Zn2Hg2SeS3 [P1] | DD-r2SCANH | calculated band gap E_g 1.83 eV
Fr2MnPo2 [Ibam] | HSE06 | calculated band gap E_g 1.99 eV
CaBeZn2O4 [I-42m, no. 121] | MS0 | calculated band gap E_g 2.62 eV
AlS (aluminum monosulfide) [P63/mmc, no. 194], in the GaS lattice | HSE06+D3 | calculated band gap E_g 2.29 eV
SrInSn [P63mc, no. 186], in the SrHgSn lattice | TASK | calculated band gap E_g 0.00 eV
(110)-oriented IrRhZnSn surface [F-43m, no. 216], d_slab = 8.8 Å | HSEsol | calculated band gap E_g 0.00 eV
Fr6IBr5 [C2/m, no. 12] | r2SCAN+rVV10 | calculated band gap E_g 4.09 eV
inverse Heusler Fe2CoSi | r2SCAN | calculated band gap E_g 0.00 eV
FeNi3 [I4/mmm, no. 139], in the FePd3 lattice | LDA | calculated band gap E_g 0.00 eV
LaZn3Ga [I4mm] | r2SCAN | calculated band gap E_g 0.00 eV
ZrTi2CuN [P4/mmm, no. 123] | PBEsol | calculated band gap E_g 0.00 eV
TlMgInCl6 [P-31c] | HSE06 | calculated band gap E_g 4.24 eV
LuRh4B4 [P42/nmc] | r2SCAN | calculated band gap E_g 0.00 eV; vs experiment: band gap = 0 eV (CeCo4B4 type, a metal, no gap)
CaSnN2 [R-3m, no. 166] | HSE06 | calculated band gap E_g 2.77 eV; vs experiment: band gap = 2.3 eV (UV-vis diffuse reflectance)
SrPtSn [P-62m, no. 189] | HSE06 | calculated band gap E_g 0.00 eV
BaPd2Sb2 [I4/mmm] | HSE06 | calculated band gap E_g 0.00 eV
Au2Ga2Se3S [Cm, no. 8] | HSE06 | calculated band gap E_g 2.15 eV
FeSb2O4 [P42/m] | HSE06 | calculated band gap E_g 1.45 eV
C10H10Fe [P21/c], at 4 GPa | DD-r2SCANH | calculated band gap E_g 6.60 eV
NaC2O2 [C2/m] | PBEsol | calculated band gap E_g 2.22 eV
Ag2HgGeSSe3 [Cm, no. 8], biaxially strained by +1% in the (001) plane, cell otherwise fixed | LDA | calculated band gap E_g 0.00 eV
weberite-type La3TaO7 [Cmcm] | HSE06 | calculated band gap E_g 5.03 eV; vs experiment: band gap = 4.6 eV (orthorhombic weberite)
Be4GeSiSe4 [R3m, no. 160] | HSE06 | calculated band gap E_g 1.54 eV
Mg3Sn3S4Se2 [P3m1, no. 156] | LDA | calculated band gap E_g 0.00 eV